formula	space group	case	expt.	method	electronic heat capacity coefficient γ [mJ/(mol K²)]
Sc3Pd2Ni	P4/mmm	-	-	PBEsol+DMFT	8.928
Ir3Rh	Pm-3m	-	-	PBEsol+DMFT	9.620
V6WGe	Pm-3	-	-	PBEsol+DMFT	16.752
VAu	P4/mmm	-	-	PBEsol+DMFT	13.372
Mo2AlC	P63/mmc	in the Ta2AlC lattice	-	PBEsol+DMFT	5.748
MoP	P-6m2	-	Sommerfeld coefficient = 2.38 mJ/(mol K²) (from the heat capacity, on a single crystal)	PBEsol+DMFT	2.004
Co2AgS4	Fd-3m	at 5 GPa	-	PBEsol+DMFT	10.556
cubic MgTi2O4	-	-	-	PBEsol+DMFT	23.513